First-principles data

SrLaMgReO6 in P21 by r2SCAN -> volume 12.4 Å³ per atom
rhombohedral PtLu₂I₂ in R3̄m, rhombohedral by r2SCAN+rVV10 -> volume 30.2 Å³ per atom
tetragonal ZnCdTe₂ in P4̄m2, tetragonal by LDA -> volume 30.0 Å³ per atom
NaCl-type HfC, +1% (110) biaxial strain by PBEsol -> volume 12.4 Å³ per atom
tetragonal Mg₂BaGe₂ in I4/mmm, tetragonal by r2SCAN -> volume 24.7 Å³ per atom [experimental value: volume 24.71 Å³/atom (diffraction)]
InTlS₂-III by r2SCAN -> volume 24.2 Å³ per atom [experimental value: volume 23.43 Å³/atom (diffraction)]
wurtzite GaN, at 6 GPa by r2SCAN -> volume 11.1 Å³ per atom [experimental value: GaN (P63mc) at ambient pressure: volume 11.52 Å³/atom (diffraction)]
trigonal Al₃RhCo in P3m1, trigonal by PBE -> volume 14.7 Å³ per atom